Computed values

PET-OMAD-S (machine-learned potential) run on CsCl-type ruthenium monosilicide in Pm-3m, -0.75% uniaxial strain parallel to [110] finished: softest optical mode frequency at q = 0 (negative if unstable) = 229.1 1/cm
r²SCAN run on Ga3O2 in P-3m1 finished: crystal density = 6.08 g cm⁻³, E_coh per atom = 4.11 eV per atom, N(E_F) = 0.132 per eV per atom
r2SCAN+rVV10 run on CsSrSb in P4/nmm finished: net spin moment = 0.00 Bohr magnetons per atom
r2SCAN+rVV10 run on LiVO3 in C2/m finished: theoretical bandgap = 3.29 eV; vs lab value: LiVO3 (C2/c): band gap = 3.1 eV (powder, 295 K, diffuse reflectance)
r²SCAN run on Sc2Ir3Cu6Zn6 in I4/mmm finished: crystal density = 10.35 g cm⁻³, E_coh per atom = 3.96 eV per atom, N(E_F) = 0.34 per eV per atom
r²SCAN run on Mn4TaS8 in C2/m finished: volume = 19.4 Å^3/atom
r²SCAN run on LaZnSbO in P4/nmm finished: net spin moment = 0.00 Bohr magnetons per atom
r²SCAN run on HfGeTe in P4/nmm finished: net spin moment = 0.00 Bohr magnetons per atom
PBE run on Li2BaSi in Pmmn finished: crystal density = 3.02 g cm⁻³, decomposition energy (negative if stable) = -17 meV/atom, E_coh per atom = 2.70 eV per atom, N(E_F) = 0.12 per eV per atom; vs lab value: density = 2.95 g/cm³ (experimental)
r²SCAN run on double perovskite Sr2NiUO6 finished: volume = 13.5 Å^3/atom
B3PW91 run on alpha-GeTe in R3m, at 2 GPa finished: theoretical bandgap = 1.08 eV; vs lab value: GeTe (distorted rock salt, R3m) at ambient pressure: band gap = 0.6 eV
PBE run on In3P2As(1 0 0) slab in I-4m2, film thickness 4.3 Å finished: surface ionization potential (IP) = 5.23 eV
r²SCAN run on Sr2BN2I in P21/m finished: ΔH_f = -1.49 eV per atom
PBEsol run on cubic SrF2 in Fm-3m finished: theoretical bandgap = 6.87 eV
PBE run on rock-salt calcium selenide in Fm-3m finished: theoretical bandgap = 2.08 eV; vs lab value: band gap = 3.85 eV (NaCl type, single crystal, 2 K, indirect, X conduction band to Γ valence band)
PBE run on cubic BaZrO3 in Pm-3m finished: crystal density = 6.08 g cm⁻³, decomposition energy (negative if stable) = -61 meV/atom, E_coh per atom = 6.77 eV per atom; vs lab value: density = 6.232 g/cm³ (perovskite type, X-ray cell volume)
PBEsol run on Cs3MgGa8 in I-4m2 finished: ΔH_f = -0.15 eV per atom
PBEsol run on rock-salt strontium selenide in Fm-3m finished: single-crystal elastic constant C44 = 21.48 GPa, ν_H = 0.239, polycrystalline longitudinal elastic wave velocity v_l = 4.287 km/s, transverse acoustic velocity v_T in polycrystalline form = 2.512 km/s, Debye temperature from elastic wave velocities = 267.9 K
r²SCAN run on Mg4In4Sn in I4/mmm finished: volume = 23.3 Å^3/atom
PBEsol run on 3C-SiC in F-43m, -2% uniaxial strain along [110] finished: softest optical mode frequency at q = 0 (negative if unstable) = 789.0 1/cm
PBEsol run on CaPbF6 (calcium hexafluoroplumbate) in Fm-3m finished: softest optical mode frequency at q = 0 (negative if unstable) = -38.98 1/cm
SevenNet-l3i5 (machine-learned potential) run on TiTaRu2 in P4/mmm finished: Hill-averaged shear modulus G_H = 47.60 GPa, modulus of elasticity (Hill average) = 134.5 GPa, single-crystal elastic constant C11 = 299.4 GPa, single-crystal elastic constant C12 = 232.7 GPa, single-crystal elastic constant C13 = 239.0 GPa, single-crystal elastic constant C33 = 300.9 GPa
the free ion's multiplets run on CaSm3Be in Pm-3m finished: effective paramagnetic moment μ_eff of the isolated f-electron ion at room temperature = 1.6 μ_B
r²SCAN run on B2 rhodium aluminide in Pm-3m finished: density of states within about 0.2 eV of the Fermi energy = 0.249 states/eV per atom, ⟨v_F⟩ = 5.460 10⁵ m/s
r²SCAN run on Ni20Be3B6 in Fm-3m, substrate: Si(001) finished: strain ε at the optimal simple lattice match with Si(001) = 6.3 %, epitaxial strain on silicon (001) at the optimal symmetry-conserving lattice match = 6.3 %, in-plane strain for the best simple symmetry-conserving match to the silicon (001) substrate = 6.3 %
DD-RSH-CAM, with the vacuum from r2SCAN+rVV10 run on K3Au3As2(0001) slab in R-3m finished: surface DD-RSH-CAM ionization potential = 3.05 eV, surface EA (DD-RSH-CAM) = 1.28 eV
PBE+D3(BJ) run on InGaS2 in R3m, two-dimensional structure, 2-layer stack finished: cleavage energy E_cl = 0.31 J m⁻²
PBE run on Rb2AcUSe4 in R-3m finished: crystal density = 5.72 g cm⁻³, decomposition energy (negative if stable) = 22 meV/atom, E_coh per atom = 4.24 eV per atom, N(E_F) = 0.57 per eV per atom
HSE06@PBE run on Mg2ZnO3 in P-6m2 finished: theoretical lowest direct band-gap energy E_dir = 4.269 eV
a calculation of effective masses (r2SCAN on HSE06's structure, without spin-orbit coupling) run on CsCuO in Cmcm finished: averaged hole mass from the r2SCAN meta-GGA = 0.99 m0, DOS effective mass of electrons m_de = 2.36 m0, m*_e along the lightest axis = 0.55 m0, maximum directional electron effective mass = 2.40 m0, vertical energy gap from the conduction band edge to the next band up = 0.56 eV, hole DOS mass = 2.52 m0
LDA run on Zr2N2S in P-3m1 finished: directionally averaged hole effective mass (harmonic mean) = 0.410 m0
r²SCAN run on AgTi2TaS6 in R-3 finished: net spin moment = 0.00 Bohr magnetons per atom